Calculated properties

RuNO2F6 [No. 65], at 6 GPa / HSE06+D3(BJ) / minimum optical phonon frequency ω_min at the Γ point (imaginary modes negative) -38.80 cm-1
Cs2SiCl5Br [No. 107] / PET-OMat-S+D3(BJ) (machine-learned potential) / minimum optical phonon frequency ω_min at the Γ point (imaginary modes negative) 50.65 cm-1
anticotunnite lithium oxide, +2.4% biaxial strain in the (001) plane, other dimensions held / DFT-PBEsol / minimum optical phonon frequency ω_min at the Γ point (imaginary modes negative) 151.0 cm-1 / orientationally averaged electronic relative permittivity εr,∞ 3.113 / zero-frequency electronic refractive index (directional average) 1.764 [lab value: unstrained Li2O (Fm-3m): electronic permittivity 2.68 (infrared reflectivity), refractive index 1.644 (at 589.3 nm, 293 K)]
Au3Ag2 [C2/m], -2.4% biaxial strain in the (001) plane / SevenNet-l3i5 (machine-learned potential) / minimum optical phonon frequency ω_min at the Γ point (imaginary modes negative) 49.05 cm-1
RbCu2VS4 [No. 40] / hybrid DFT (HSE06) / minimum optical phonon frequency ω_min at the Γ point (imaginary modes negative) 38.70 cm-1
Ca8SnGeP2 [I4/mmm] / PET-OMat-S (machine-learned potential) / minimum optical phonon frequency ω_min at the Γ point (imaginary modes negative) 66.36 cm-1
HfZrCu2 [No. 99] / DFT-PBEsol / minimum optical phonon frequency ω_min at the Γ point (imaginary modes negative) 126.1 cm-1
Mo4Pt [No. 166] / DFT-PBEsol / minimum optical phonon frequency ω_min at the Γ point (imaginary modes negative) 107.3 cm-1
HfTiRu2 [Fm-3m], +2.4% biaxial strain in the (001) plane, other dimensions held / DFT (r2SCAN) / minimum optical phonon frequency ω_min at the Γ point (imaginary modes negative) 160.4 cm-1
SrV2O6 [C2/m] / DFT-PBEsol / minimum optical phonon frequency ω_min at the Γ point (imaginary modes negative) 92.18 cm-1 / orientationally averaged electronic relative permittivity εr,∞ 5.073 / zero-frequency electronic refractive index (directional average) 2.252
hexagonal cadmium telluride / DFT-PBEsol / minimum optical phonon frequency ω_min at the Γ point (imaginary modes negative) 26.92 cm-1
Ga4Te3Se [No. 156] / rVV10 / minimum optical phonon frequency ω_min at the Γ point (imaginary modes negative) 16.80 cm-1
Sr2AlBiO6 [No. 87] / SevenNet-0 (machine-learned potential) / minimum optical phonon frequency ω_min at the Γ point (imaginary modes negative) -50.42 cm-1
CsScS2 [No. 166] / DFT (r2SCAN) / minimum optical phonon frequency ω_min at the Γ point (imaginary modes negative) 70.55 cm-1 / lattice thermal conductivity at 300 K, averaged over x, y and z 4.223 W/(m·K) / κL perpendicular to c at 300 K 4.874 W/(m·K) / lattice thermal conductivity κL along c at 300 K 2.920 W/(m·K) / isotropic average of the lattice thermal conductivity tensor at 300 K in the absence of isotopic disorder 4.232 W/(m·K)
D03 Cu3Al, +2% biaxial strain in the (111) plane, other dimensions held / DFT-PBEsol / minimum optical phonon frequency ω_min at the Γ point (imaginary modes negative) 140.8 cm-1
aluminum monoselenide (AlSe), 2D sheet, +2% biaxial strain in its plane / DFT (r2SCAN) / minimum optical phonon frequency ω_min at the Γ point (imaginary modes negative) 64.46 cm-1
CoIr3Sb4Se4 [No. 146], on the lattice of CoIr3Sb4Te4 / SevenNet-0 (machine-learned potential) / minimum optical phonon frequency ω_min at the Γ point (imaginary modes negative) 57.20 cm-1
NbPtAl2 [P4/mmm], +1.5% uniaxial strain along [001] / DFT-PBEsol / minimum optical phonon frequency ω_min at the Γ point (imaginary modes negative) 86.49 cm-1
Zr4AgSnC2 [No. 187] / MACE-MPA-0 (machine-learned potential) / minimum optical phonon frequency ω_min at the Γ point (imaginary modes negative) 56.36 cm-1
Li4Cl3Br [No. 221], -1.2% biaxial strain in the (001) plane / hybrid DFT (HSE06) / minimum optical phonon frequency ω_min at the Γ point (imaginary modes negative) 70.09 cm-1
Ca2SeH2 [No. 139] / hybrid DFT (HSE06) / minimum optical phonon frequency ω_min at the Γ point (imaginary modes negative) 113.2 cm-1
dhcp Pd [P63/mmc], -1.6% uniaxial strain along [11-20] / hybrid DFT (HSE06) / minimum optical phonon frequency ω_min at the Γ point (imaginary modes negative) 19.53 cm-1
BaAg2SnS4 [No. 23] / hybrid DFT (HSE06) / minimum optical phonon frequency ω_min at the Γ point (imaginary modes negative) 42.60 cm-1
L12 Pd3Sn [No. 221] / AM05 / minimum optical phonon frequency ω_min at the Γ point (imaginary modes negative) 115.1 cm-1